Computed values

Q: What does PBE give for TaLi₃O₄ in Pmn2₁?
A: The V/N is 11.6 Å³/atom.
Experimentally, TaLi3O4 (C2/c) has a volume of 9.43 Å³/atom (293 K, diffraction).

Task: estimate the r2SCAN result for YC₂ in C2/m.
Answer: V/N 13.2 Å³/atom
Experiment gives YC2 (I4/mmm) a volume of 13.95 Å³/atom (diffraction).

Q: What does PBE give for Zn₂NiLa in Cmcm?
A: The V/N is 18.8 Å³/atom.

Q: What does PBEsol give for InAlNSb in P3m1?
A: The V/N is 21.4 Å³/atom.

Q: What does r2SCAN give for In₃Cu₂Pd in R3m (P = 4 GPa)?
A: The V/N is 18.4 Å³/atom.

Task: estimate the r2SCAN result for Mo₂HfO₈ in P3̄m1.
Answer: V/N 16.6 Å³/atom

Q: What does HSEsol give for ZrICl in Pnma?
A: The V/N is 27.8 Å³/atom.

Q: What does PBE give for GaIrSi in F4̄3m?
A: The V/N is 16.5 Å³/atom.

Q: What does PET-OMAD-S (machine-learned potential) give for Cu3Au-type AuAg₃?
A: The V/N is 16.6 Å³/atom.

Task: estimate the r2SCAN result for Tl₂ZrB₂O₆ in R3̄m.
Answer: V/N 14.4 Å³/atom

Q: What does r2SCAN+rVV10 give for double perovskite OsCrSr₂O₆ in R3̄?
A: The V/N is 11.8 Å³/atom.

Q: What does PBEsol give for beta-Li₃N in P6₃/mmc (uniaxial [11̄00] strain of -1.5%)?
A: The V/N is 8.4 Å³/atom.
Experimentally, unstrained Li3N (P6/mmm) has a volume of 11.36 Å³/atom (diffraction).

Task: estimate the PBEsol result for TiW2Al in P4/mmm.
Answer: V/N 15.4 Å³/atom

Task: estimate the PBE result for Al₇Ni₉ in Pm3̄m (spin-unpolarized).
Answer: V/N 11.9 Å³/atom

Task: estimate the HSE06+D3 result for ThMgN₂ in P3m1.
Answer: V/N 15.6 Å³/atom

Q: What does r2SCAN+rVV10 give for BaInAlSe4 in Ama2?
A: The V/N is 29.9 Å³/atom.

Q: What does r2SCAN+rVV10 give for BeTe in F4̄3m?
A: The V/N is 22.4 Å³/atom.

Task: estimate the GFN1-xTB (tight binding) result for fcc Ir in Fm-3m (at 8 GPa).
Answer: V/N 14.7 Å³/atom
When Ir (Fm-3m) at ambient pressure is measured, the volume is 14.15 Å³/atom (diffraction).

Task: estimate the r2SCAN+rVV10 result for ZrTi2S6 in C2/m.
Answer: V/N 20.5 Å³/atom

Q: What does PBEsol give for cubic GaSb (P = 0.5 GPa)?
A: The V/N is 28.2 Å³/atom.

Task: estimate the r2SCAN+rVV10 result for ZnC₂ in P3̄m1.
Answer: V/N 11.4 Å³/atom

Q: What does PET-OMAD-S (machine-learned potential) give for NaLi3I4 in Pm-3m?
A: The V/N is 27.7 Å³/atom.

Task: estimate the PBEsol result for PbBa₃Se₄ in Pm3̄m.
Answer: V/N 33.5 Å³/atom

Task: estimate the r2SCAN result for La2FeSb4 in P-4m2.
Answer: V/N 28.6 Å³/atom

Q: What does r2SCAN+rVV10 give for Ba₂As in I4/mmm?
A: The V/N is 37.1 Å³/atom.
Experiment gives it a volume of 38.07 Å³/atom (diffraction).

Q: What does vdW-DF2 give for tetragonal BaO₂ (+2.4% (001) biaxial strain)?
A: The V/N is 18.9 Å³/atom.
In the lab, unstrained BaO2 (I4/mmm) shows a volume of 16.52 Å³/atom (diffraction).

Task: estimate the PET-MAD-S 1.6 (machine-learned potential) result for GaBP₂ in P4̄m2.
Answer: V/N 15.6 Å³/atom

Q: What does r2SCAN+rVV10 give for CuRuTi₂P₂ in P4̄m2?
A: The V/N is 13.4 Å³/atom.

Q: What does PBEsol give for PbSr in Cmcm?
A: The V/N is 35.4 Å³/atom.
In the lab, it shows a volume of 35.66 Å³/atom (diffraction).

Q: What does PBE give for AlGa₂N₃ in P3̄m1?
A: The V/N is 9.4 Å³/atom.

Q: What does r2SCAN+U give for AgMoF8 in P31c?
A: The V/N is 15.9 Å³/atom.

Task: estimate the PBE+D3 result for B3 AlSb (-1.5% (110) biaxial strain).
Answer: V/N 29.2 Å³/atom
As measured, unstrained AlSb (F-43m) has a volume of 28.86 Å³/atom (diffraction).